{"compound": "cadmium thiogallate (Ga2CdS4)", "experiment": "refractive index 2.3 (in the basal plane), electronic permittivity 6.2 (along c, 300 K)", "method": "r²SCAN shifted to the HSE06 gap", "refractive index n (λ → ∞)": 2.31, "clamped-ion dielectric permittivity ε(∞)": 5.33, "optical constant n at 589 nm": 2.41, "birefringence Δn at long wavelengths": 0.018, "Δn(589 nm)": 0.016, "V-number": 16}
{"compound": "cubic BiNa3", "method": "r²SCAN+rVV10 shifted to the HSE06 gap", "refractive index n (λ → ∞)": 3.55, "clamped-ion dielectric permittivity ε(∞)": 12.6, "optical constant n at 589 nm": 4.48, "direct absorption onset at α = 1 μm⁻¹ [eV]": 0.37, "computed optical absorption onset relative to Eg [eV]": 0.19, "direct absorption onset at α = 10 μm⁻¹ [eV]": 1.82}
{"compound": "triclinic C14H15Br2NO", "space_group": "P-1, No. 2", "method": "r²SCAN+rVV10 shifted to the HSE06 gap", "refractive index n (λ → ∞)": 1.76, "clamped-ion dielectric permittivity ε(∞)": 3.10, "optical constant n at 589 nm": 1.80, "birefringence Δn at long wavelengths": 0.233, "Δn(589 nm)": 0.261, "V-number": 31}
{"compound": "Bi4HgSeS6", "space_group": "C2/m", "method": "r²SCAN+rVV10 shifted to the HSE06 gap", "refractive index n (λ → ∞)": 3.48, "clamped-ion dielectric permittivity ε(∞)": 12.1, "optical constant n at 589 nm": 4.47, "birefringence Δn at long wavelengths": 0.399, "Δn(589 nm)": 1.062, "direct absorption onset at α = 1 μm⁻¹ [eV]": 1.78}